Sr2CaAlO4F (Fmmm) | hybrid DFT (HSE06) | calculated energy gap: 6.10 eV
Ra2LaCu2CoO7 (Pmmm) | hybrid DFT (HSE06) | calculated energy gap: 1.62 eV
KTaWO₆ (#46) | hybrid DFT (HSE06) | calculated energy gap: 4.76 eV
CaAgAuSiTe₃Se (#1) | hybrid DFT (HSE06) | calculated energy gap: 1.75 eV
Ag₂CoScF₇ (#74) | hybrid DFT (HSE06) | calculated energy gap: 3.09 eV
Na₃(CO₃)Cl (#167) | hybrid DFT (HSE06) | calculated energy gap: 6.07 eV
chalcopyrite MgSnP₂ | HSE03 | calculated energy gap: 1.93 eV
NO₂F (nitryl fluoride) (#63) | hybrid DFT (HSE06) | calculated energy gap: 6.46 eV
NaInGa2I4 (P2/m) | r2SCAN+rVV10 | calculated energy gap: 1.23 eV
Ga₃AlSb₄ (#38) | r2SCANh | calculated energy gap: 1.00 eV
α-NaFeO2-type KBiSe₂ | PBE0 | calculated energy gap: 2.32 eV [observed: band gap 1.09 eV (powder, diffuse reflectance)]
Ag2Nb4O11 (R3c) | hybrid DFT (HSE06) | calculated energy gap: 3.83 eV [observed: band gap 3.1 eV]
Ru₃PdGa₄ (#123) | DFT (r2SCAN) | calculated energy gap: 0.00 eV
GaBAs₂ (#160), at p = 2.5 GPa | M08-SO | calculated energy gap: 2.79 eV
Rh₅Cd (#123) | DFT (r2SCAN) | calculated energy gap: 0.00 eV
Chevrel phase CeMo₆S₈ | DFT (r2SCAN) | calculated energy gap: 0.00 eV